Computed values

r²SCAN, harmonic gives Hg1 S1 Se1 Sr1 in Cm, #8 (element: Sr) an upper bound over lower bound of the lowest forbidden phonon frequency range (DFT-r2SCAN, 1 if there is none) of 1.06, a zero-point energy (ZPE) calculated with r2SCAN of 24.0 meV atom⁻¹, an entropy of lattice vibrations at 298 K at the r2SCAN level of 176.0 J/(mol K), a harmonic heat capacity CV at 298 K (r2SCAN) of 95.2 J/(mol K) and a centroid of the Sr-projected phonon DOS calculated with r2SCAN of 110 cm-1.

PBEsol, harmonic gives Ba2 Ca1 Cl6 in Immm, #71 an ω_upper/ω_lower for the first phonon band gap (PBEsol, 1 if none) of 1, a PBEsol zero-point energy of 23.9 meV atom⁻¹, a vibrational entropy at 298 K (PBEsol) of 358.2 J/(mol K) and a vibrational heat capacity at 298 K from PBEsol harmonic phonon calculations of 216.9 J/(mol K).

GGA-PBEsol predicts that D022 niobium trialuminide (NbAl3) in I4/mmm, #139 has a linear CTE α_avg (300 K) of 8.694 ppm/K, a Grüneisen constant γ at 300 K of 1.505, a heat capacity Cp at 300 K of 88.44 J/(mol K) and an entropy at 298.15 K of 88.84 J/(mol K).

PBEsol, harmonic, at constant volume predicts that Tm2TeS2 in Immm has a vibrational heat capacity at 298 K from PBEsol harmonic phonon calculations of 117.5 J/(mol K).

PBEsol, harmonic predicts that ZrTiTe2 in P-6m2 (element: Te) has an ω_upper/ω_lower for the first phonon band gap (PBEsol, 1 if none) of 1.09, a PBEsol zero-point energy of 31.5 meV atom⁻¹, a vibrational entropy at 298 K (PBEsol) of 130.4 J/(mol K), a phonon band centre of the Te sublattice (DFT-PBEsol) of 140 cm-1, a mean force constant of Te (PBEsol) of 166 N/m and a 1D u_rms (Te, 0 K, PBEsol) of 0.0329 Å.

a learned potential, quasi-harmonic to first order, at constant pressure, on a structure that the potential relaxed and DFT didn't predicts that Pd5Ga3 in Pbam has a heat capacity at constant pressure at 300 K by a learned potential of 196.8 J/(mol K).

a learned potential, harmonic, at constant volume, on a structure that the potential relaxed and DFT didn't gives SnOH2Cl2 in P212121 a harmonic heat capacity at 298 K by a learned potential of 109.8 J/(mol K).

GGA-PBEsol predicts that akimotoite (magnesium metasilicate) (MgSiO3) (external pressure of 3 GPa) has an entropy at 298.15 K of 53.20 J/(mol K). Measurements on MgSiO3 (R-3) at ambient pressure find a standard entropy of 53.7 J/(mol K) (298.15 K, thermal relaxation calorimetry).